Calculated properties

| Compound | Space group | lab value | Method | Result |
|---|---|---|---|---|
| hexagonal SrPt | P63/mmc, #194 | - | PBEsol | bulk resistivity at room temperature 21 μΩ-cm |
| Heusler LiIrGa2 | - | volume 13.53 Å³/atom (diffraction) | BLYP | average volume per atom 15 Å^3/atom |
| K2FeO3 | Pbcn | - | r2SCAN+U | magnetic moment per atom 0.0 μB/atom |
| arsenopyrite-type RuSbTe | P21/c | density 8.87 g/cm³ (arsenopyrite type, 298 K, X-ray density) | r²SCAN | crystallographic density Dx 8.69 g/cm³; cohesive energy 4.06 eV per atom |